{"formula": "La3AlN (Pm-3m, Z = 1, X-ray powder diffraction)", "source": "measured", "volume of the conventional unit cell [Å³]": 132.2}
{"formula": "NdB4 (tetragonal, P4/mbm, Z = 4)", "source": "measured", "volume of the conventional unit cell [Å³]": 213.8}
{"formula": "Na2SnTeO6 (P21/c, Z = 2, diffraction)", "source": "measured", "volume of the conventional unit cell [Å³]": 227}
{"formula": "CsAsF4 (P21, Z = 2, diffraction)", "source": "measured", "volume of the conventional unit cell [Å³]": 253.2}
{"formula": "Gd3Ga5O12 (Ia-3d, 160 atoms per cell)", "source": "measured", "volume of the conventional unit cell [Å³]": 1896}
{"formula": "RbPuP2S7 (P21/c, 44 atoms per cell, diffraction)", "source": "measured", "volume of the conventional unit cell [Å³]": 1097}
{"formula": "ScRe2 (P63/mmc, Z = 4, diffraction)", "source": "measured", "volume of the conventional unit cell [Å³]": 206.7}
{"formula": "CaZn2Sb2 (P-3m1, Z = 1, diffraction)", "source": "measured", "volume of the conventional unit cell [Å³]": 127.5}
{"formula": "AlAs (F-43m, 8 atoms per cell, 300 K)", "source": "measured", "volume of the conventional unit cell [Å³]": 181.7}
{"formula": "Co (ε (hexagonal), P63/mmc, 2 atoms per cell)", "source": "measured", "volume of the conventional unit cell [Å³]": 22.15}
{"formula": "C10H9NO4 (P-1, Z = 2, 293 K, diffraction)", "source": "measured", "volume of the conventional unit cell [Å³]": 468}
{"formula": "Y6Fe23 (Fm-3m, Z = 4, diffraction)", "source": "measured", "volume of the conventional unit cell [Å³]": 1780}
{"formula": "Ti5AlSn2 (I4/mcm, 32 atoms per cell)", "source": "measured", "volume of the conventional unit cell [Å³]": 583.3}
{"formula": "KCoH3C3O6 (P6322, Z = 2, 293 K, diffraction)", "source": "measured", "volume of the conventional unit cell [Å³]": 358.9}
{"formula": "NaNdS2 (R-3m, hexagonal axes, 12 atoms per cell, powder, diffraction)", "source": "measured", "volume of the conventional unit cell [Å³]": 289.9}
{"formula": "Fe3P4O14 (Pnma, Z = 4, 293 K, diffraction)", "source": "measured", "volume of the conventional unit cell [Å³]": 1114}